{"formula": "Na2YBiTe3Se", "sg": "Pm", "case": "-1% biaxial strain in the (010) plane", "xc": "PET-MAD-S 1.6 (machine-learned potential)", "volume per atom [Å³ per atom]": 31}
{"formula": "monoclinic BeMg3TeS3", "sg": "Cm", "xc": "DFT (r2SCAN)", "formation energy from the elements [eV per atom]": -1.3}
{"formula": "orthorhombic Ba3GeI2", "sg": "Fddd", "xc": "r2SCAN+rVV10", "mean Ba Bader volume [Å^3]": 31.9, "mean Ge Bader volume [Å^3]": 53.3, "mean I Bader volume [Å^3]": 55.6}
{"formula": "cubic AgMnCr4S8", "sg": "F-43m", "xc": "DFT (r2SCAN)", "net magnetic moment μ [μB/atom]": 1.1}
{"formula": "BaRu2Al9", "sg": "P6/mmm", "xc": "DFT (r2SCAN)", "mean net atomic charge of Ba from Bader analysis [e]": 1.22, "mean net atomic charge of Ru from Bader analysis [e]": -5.35, "mean net atomic charge of Al from Bader analysis [e]": 1.05}
{"formula": "monoclinic EuSc3S6", "sg": "P2_1/m", "xc": "hybrid DFT (HSE06)", "theoretical band gap [eV]": 0.1}
{"formula": "monoclinic BaMgBe2F8", "sg": "C2/m", "xc": "DFT (r2SCAN)", "principal component of the electric field gradient at the barium site [×10²¹ V/m²]": -11.2, "(Vxx − Vyy)/Vzz at the Ba site": 0.01, "abs(CQ) for Ba [MHz]": 63.6, "position of the highest-frequency peak in the barium NQR spectrum [MHz]": 31.8, "principal component of the electric field gradient at the magnesium site [×10²¹ V/m²]": -1.35, "(Vxx − Vyy)/Vzz at the Mg site": 0.36}
{"formula": "trigonal AgMnVCl6", "sg": "P-31c", "xc": "r2SCAN+U", "principal component of the electric field gradient at the vanadium site [×10²¹ V/m²]": 7.48, "(Vxx − Vyy)/Vzz at the V site": 0.00, "abs(CQ) for V [MHz]": 9.40, "position of the highest-frequency peak in the vanadium NQR spectrum [MHz]": 2.01, "principal component of the electric field gradient at the chlorine site [×10²¹ V/m²]": -9.65, "(Vxx − Vyy)/Vzz at the Cl site": 0.63}
{"formula": "La2CuAlS5", "sg": "Cmc21", "xc": "r2SCAN + SOC", "spin-splitting energy ΔE (VB) [meV]": 9, "VB spin-splitting coefficient α [eV Å]": 0.11, "conduction band spin-splitting energy [meV]": 0.00}
{"formula": "Ra2NiNpO6", "sg": "Fm-3m", "xc": "r2SCAN+U", "position of the highest-frequency peak in the oxygen NQR spectrum [MHz]": 0.897}
{"formula": "monoclinic LiPbInBr4", "sg": "P2_1/m", "xc": "r2SCAN+rVV10", "number of electrons in occupied 4p states per Br atom": 5.5, "barycentre of the filled part of the Br 4p band referenced to the valence band edge Ev [eV]": -2.05}
{"formula": "trigonal Rb3Hg2F9", "sg": "P-3m1", "xc": "DFT (r2SCAN)", "mean Rb Bader volume [Å^3]": 26.1, "mean Hg Bader volume [Å^3]": 15.2, "mean F Bader volume [Å^3]": 16.4}
{"formula": "rhombohedral Ca2Co3Au", "sg": "R-3m", "xc": "hybrid DFT (HSE06)", "lowest zone-center optical phonon frequency (negative if imaginary) [cm-1]": 97.86}
{"formula": "tetragonal V3WFe2", "sg": "P4/mmm", "xc": "DFT (r2SCAN)", "bare conduction-electron plasma energy Ep [eV]": 5.04, "lowest plasmon frequency [eV]": 15.36, "fraction of incident sunlight absorbed by an opaque specimen [%]": 39, "visible light transmittance of a 10 nm film [%]": 17, "width of the energy range where the principal components of Re ε differ in sign [eV]": 0.00, "average interband contribution to Im(ε) in the 800–2500 nm range": 37}
{"formula": "Hf5NbC6", "sg": "C2/m", "case": "(010) surface, ending in Hf2C2 over HfNbC2", "xc": "DFT (r2SCAN)", "surface formation energy [J/m²]": 3.7}
{"formula": "triclinic BaSrAl4O8", "sg": "P1", "xc": "DFT-PBEsol", "θD^el [K]": 448.9}
{"formula": "monoclinic HfO2", "sg": "P21/c", "case": "C on O's site next to C on O's site", "xc": "PBE0", "remark": "C_O–C_O(+6) may not be converged; C_O–C_O(+4) has rearranged away from the named sites; a level of C_O–C_O may be missing", "ε(4+/6+) − Ev [eV]": 2.22}
{"formula": "rhombohedral Sr2N", "sg": "R-3m", "case": "on the lattice of Ca2N", "xc": "DFT (LDA)", "density of electronic states g(E) within roughly 0.2 eV on either side of the Fermi level [states/eV per atom]": 0.366, "average Fermi velocity [10⁵ m/s]": 4.084}
{"formula": "BaCrO4", "sg": "Pnma", "xc": "optB88-vdW", "volume per atom [Å³ per atom]": 15, "expt.": "volume = 15.38 Å³/atom (diffraction)"}
{"formula": "orthorhombic TiAuSi2", "sg": "Cmcm", "xc": "DFT (r2SCAN)", "principal component of the electric field gradient at the titanium site [×10²¹ V/m²]": -2.61, "(Vxx − Vyy)/Vzz at the Ti site": 0.42, "abs(CQ) for Ti [MHz]": 15.6, "position of the highest-frequency peak in the titanium NQR spectrum [MHz]": 3.29}
{"formula": "monoclinic C5RuSe5", "sg": "C2/c", "case": "at 2 GPa", "xc": "hybrid DFT (HSE06)", "electron effective mass m* [m₀]": 3.77}
{"formula": "CuIrF6", "sg": "C2/c", "xc": "hybrid DFT (HSE06)", "theoretical smallest valence-to-conduction band separation at the same k-point [eV]": 2.06}
{"formula": "orthorhombic OsTe2", "sg": "Pnnm", "case": "Br substitutional on Te", "xc": "hybrid DFT (HSE06)", "ε(0/+) − Ev [eV]": 0.58, "donor ionization energy (0/+) [eV]": 0.54, "acceptor ionization energy (−/0) [eV]": 0.96, "Ec − ε(−/0) [eV]": 0.16}
{"formula": "tetragonal Y5ScAl4", "sg": "P4/mmm", "case": "neutral vacant Sc site, 40-atom cell, from the pure elements", "xc": "vdW-DF2", "remark": "doubtful: it includes the strain energy of another functional's geometry", "ΔEf [eV]": 1.2}